{"compound": "Fe3Al2Si3", "space_group": "No. 2", "method": "r2SCAN meta-GGA", "crystal density [g/cc]": 5.31, "energy relative to competing phases [meV per atom]": -14, "E_coh [eV/atom]": 4.69}
{"compound": "CaCu2Au4", "space_group": "No. 139", "method": "r2SCAN meta-GGA", "compression modulus [GPa]": 114}
{"compound": "alpha-cristobalite BeF2", "space_group": "P41212", "method": "r2SCAN meta-GGA", "upper limit of the phonon spectrum [1/cm]": 994, "highest zone-center longitudinal optical phonon frequency [1/cm]": 994, "average phonon wavenumber [1/cm]": 464, "Debye temperature θD from the average phonon frequency [K]": 890, "largest phonon band gap [1/cm]": 67, "ZPE [meV per atom]": 86.3, "lab value": "BeF2 (amorphous): Debye temperature = 390 K (low-temperature limit)"}
{"compound": "Rb2LiI3Br6", "space_group": "No. 12", "method": "PET-OMAD-S (machine-learned potential)", "volume per atom [Å³/atom]": 37.5}
{"compound": "CaGa2As2(10-14)/strontium titanate (100) interface", "method": "r2SCAN+rVV10", "interfacial work of separation [J m⁻²]": 1.19, "shortest interfacial contact distance [angstrom]": 2.17, "interface dipole potential [eV]": 0.133}
{"compound": "InGa5P2Sb4", "space_group": "P3m1", "method": "HSE06 hybrid DFT", "calculated electronic band gap [eV]": 0.00}
{"compound": "HfNiCuIn", "space_group": "No. 216", "method": "PET-OMat-S (machine-learned potential)", "lowest optical-branch frequency at the BZ center (negative for an imaginary mode) [1/cm]": 125.6}
{"compound": "ordered Mg0.5Cd0.5S0.5Se0.5", "space_group": "No. 6", "method": "r2SCAN+SOC", "effective mass of electrons [m_0]": 0.20}
{"compound": "SrLaS2F", "space_group": "No. 129", "method": "r2SCAN meta-GGA", "elastic stiffness C11 [GPa]": 111, "elastic stiffness C12 [GPa]": 36.4, "elastic stiffness C13 [GPa]": 38.3, "elastic stiffness C33 [GPa]": 84.4, "elastic stiffness C44 [GPa]": 1.4, "elastic stiffness C66 [GPa]": 40.3}
{"compound": "rock-salt NaCl", "space_group": "Fm-3m", "system": "(210) surface, ending in half a plane of NaCl over NaCl, from the bulk band edges", "method": "HSE06 hybrid DFT", "CBM depth below vacuum [eV]": 1.07, "lab value": "NaCl (Fm-3m): surface electron affinity = 0.8 eV (published photoelectric threshold minus luminescence-excitation gap)"}
{"compound": "ScZr3Ir4", "space_group": "No. 47", "method": "r2SCAN meta-GGA", "(ρλ)_max (worst transport axis) [×10⁻¹⁶ Ω m²]": 14.9}
{"compound": "MgSnTeO6", "space_group": "No. 163", "system": "at 300 K", "method": "r2SCAN meta-GGA", "median speed of heat-carrying phonons along the lowest-κ direction [km s⁻¹]": 2.0, "median phonon scattering time for heat-carrying modes in the direction of poorest heat conduction [ps]": 11}